First-principles data

Crystal; Symmetry; System; measured; Functional; Result
hcp Mg; -; under biaxial strain of -1.5% in the (0001) plane; "unstrained Mg (HCP, P63/mmc): density = 1.74 g/cm³ (298 K); unstrained Mg (hexagonal, P63/mmc): a = 3.203, c = 5.199 Å"; GGA-PBEsol; "a-axis lattice constant 3.134 Å; c lattice constant 5.255 Å; density ρ 1.806 g/cm³; avg. NN distance r_NN 3.134 Å; distance from magnesium to the closest atom in its first coordination shell 3.134 Å; maximum first-shell Mg–neighbour separation r_max 3.190 Å"
Y2CI2; #164; -; -; r²SCAN+rVV10; ε_s 27.9
PbCaF4; #227; -; -; HSE06; computed energy gap 5.89 eV
ZrCsBrCl6; #2; -; -; the Bethe-Salpeter equation (on r²SCAN's bands); "BSE-calculated electron–hole binding energy of the lowest-lying spin-singlet exciton 1.653 eV; energy separation from S_1 to the first bright excitonic state 879 meV; total oscillator strength of the lowest bright exciton 0.11 per nm³; oscillator strength f of the lowest-energy bright exciton, maximized over light polarization 0.3 per nm³; exciton singlet–triplet splitting 675.4 meV"
GaInCu2O4; #51; -; -; r²SCAN+rVV10; "computed widest gap in the density of states around E_F 0.814 eV; computed energy separation between the highest filled and lowest empty states 0.814 eV"
CaSiP2; #122; -; -; r²SCANh; computed energy gap 2.16 eV
In2S3; -; freestanding sheet, two monolayers stacked with a 180° twist, sulfur above indium; -; PET-OMAD-S+D3(BJ) (machine-learned potential); interlayer binding energy E_b of the two sheets 0.517 J/m2
Li2MnTeO6; P-31c; -; -; r²SCAN+U; E_form -1.82 eV per atom
olivine-type Ca2GeO4; -; -; -; HSE06; computed energy gap 5.45 eV
PdTl2I4Br2; #7; gap: HSE06, wavelength: 589, thickness: 500; -; r²SCAN+rVV10 with independent particles and HSE06's gap, at long wavelengths; "static refractive index in the independent-particle approximation 3.26; static birefringence Δn (IPA) 0.214"
CuBi2GeO6; #15; -; -; r²SCAN; "density ρ 7.03 g/cm³; energy relative to competing phases 108 meV/atom; atomization energy per atom 4.22 eV per atom"
CdBa; #221; -; a = 4.215 Å (bcc); GGA-PBEsol; "a-axis lattice constant 4.150 Å; density ρ 5.801 g/cm³; avg. NN distance r_NN 3.594 Å"
Fe3CuN; Pm-3m; -; "Fe3CuN (antiperovskite, Pm-3m): saturation magnetisation = 0.504 T (300 K, 80 nm thick polycrystalline film; value depends on thickness)"; GGA-PBE; "largest atomic magnetic moment 2.12 Bohr magnetons; μ_0M_s 1.50 T; magnitude of the spin polarization at the Fermi level 62 %; E(lowest non-FM order) − E(FM) 26 meV per magnetic atom"
BiUThN; #129; -; -; r²SCAN; "density ρ 11.71 g/cm³; energy relative to competing phases 109 meV/atom; atomization energy per atom 5.71 eV per atom; DOS at the Fermi level 0.68 per eV per atom"
TaAlO4; #13; -; -; GGA-PBEsol; E_form -2.99 eV per atom
Cu2CeP2; #139; -; -; GGA-PBE; cell volume per atom 16.1 Å³/atom
TiSi4C5; #119; -; -; r²SCAN; harmonic average of the effective mass of holes over crystal directions 0.603 m0
InS; #139; -; InS (Pnnm): smallest direct gap = 2.45 eV (single crystal, 290 K, electroreflectance); HSE06; computed min. direct gap 1.73 eV
TiSiC2; #160; -; -; PET-OMat-S (machine-learned potential); "elastic stiffness c44 32.48 GPa; Poisson's ratio ν_H in the Hill approximation 0.324; longitudinal wave speed c_L in a polycrystal 8.706 km s⁻¹; aggregate shear-wave velocity V_S 4.438 km s⁻¹; Debye temperature derived from elastic moduli 647.8 K"
Mg2SeO6Te; #31; -; -; HSE06; computed min. direct gap 5.25 eV
CoMg2O3; #71; gap: HSE06, wavelength: 400, thickness: 500; -; r²SCAN+U with independent particles and HSE06's gap, at long wavelengths; "static refractive index in the independent-particle approximation 1.83; static birefringence Δn (IPA) 0.031"
Ni4TiSi; #31; -; -; r²SCAN; total magnetic moment per atom 0.00 Bohr magnetons per atom
Zn3NaBO5; #1; -; -; HSE06; computed energy gap 3.91 eV
HgAl2O4; P212121; -; -; r²SCAN; "density ρ 5.70 g/cm³; energy relative to competing phases 95 meV/atom; atomization energy per atom 5.11 eV per atom"